compound; symmetry; system; experiment; functional; result
La4PdGe2; I-42d; -; -; r²SCAN; "optical absorption per unit volume of a small spherical particle in water between 400 and 700 nm 16 μm²/μm³; optical absorption per unit volume of a small spherical particle in water between 700 and 1350 nm 4.7 μm²/μm³"
CsK2O6Rb2Re; C2/m; -; -; r²SCAN; "energy above the convex hull 9 meV per atom; E_coh 4.17 eV/atom; D_calc 5.01 g/cm^3; formation energy with SOC -1.789 eV/atom"
distrontium germanide (Sr2Ge); P6_3/mmc; -; -; r²SCAN; ΔH_f -0.57 eV/atom
LaPtYZn; Amm2; -; -; r²SCAN; "spectral width of the indefinite-permittivity range 0.00 eV; mean interband ε″ (800–2500 nm) 42"
dibarium silicide (Ba2Si); Pnma; aluminum substitutional on silicon; -; r2SCAN with HSE06 band edges; number of unpaired electrons (q = 0) 1
m-lithium metazirconate; -; -; -; r²SCAN; second-order elastic constant C46 -27.9 GPa
AsInSeZn; R3m; p-type carriers; -; HSE06 + SOC; "thermoelectric power at 300 K and a carrier density of 1e+18 cm⁻³ 355 μV/K; thermoelectric power at 300 K and a carrier density of 1e+19 cm⁻³ 179 μV/K; thermoelectric power at 300 K and a carrier density of 1e+20 cm⁻³ 81 μV/K; thermoelectric power at 300 K and a carrier density of 1e+21 cm⁻³ 31 μV/K"
BiSSb; P-3m1; -; -; r2SCAN+rVV10; magnetic moment per atom 0.00 μ_B/atom
C10H8Cl4CuN2; P-1; -; -; r2SCAN+rVV10; magnetic moment per atom 0.00 μ_B/atom
2H beta-gallium(II) selenide; -; gold substitutional on gallium, 1 in 16; undoped GaSe (P63/mmc): band gap = 1.94 eV (photoconductivity onset); DSH; computed largest spacing between adjacent energy levels near the Fermi level 0.774 eV
lithium gallium sulfide (LiGaS2); I-42d; -; -; r²SCAN; "directionally averaged hole effective mass (harmonic mean) 0.624 mₑ; maximum zone-centre vibrational frequency of the computational cell 379.5 cm⁻¹"
FeTa2S4; P-3m1; -; -; r2SCAN+rVV10; magnetic moment per atom 0.00 μ_B/atom
Gd2O6W; P2/c; -; -; r²SCAN; "density of states effective mass for electrons 5.4 mₑ; CB effective density of states at 300 K 3.2e+20 per cm³; energy difference from the first conduction band to the next with the same spin 0.00 eV; hole mass 8.7 mₑ; hole density-of-states effective mass 7.1 mₑ; effective valence band density of states (300 K) 4.8e+20 per cm³"
S18Sb11; P1; -; -; r2SCAN+rVV10; "second-order elastic constant C44 10.0 GPa; second-order elastic constant C55 16.9 GPa; second-order elastic constant C66 15.6 GPa; second-order elastic constant C14 -1.0 GPa; second-order elastic constant C15 7.4 GPa; second-order elastic constant C16 3.3 GPa"
Co4Ta5W; P4/mmm; on the lattice of Ta5WMo4; -; PBEsol+SOC; "density of states N(E) averaged over approximately E_F ± 0.2 eV 0.772 states/eV per atom; highest spin moment of any atom 1.509 μ_B; max. abs. orbital moment on a single atom 0.131 μ_B"
Ba2MnO6Sc; Fm-3m; -; -; r2SCAN+U; "site-resolved magnetic moment (Mn) 2.54 μ_B; site-resolved magnetic moment (O) 0.17 μ_B"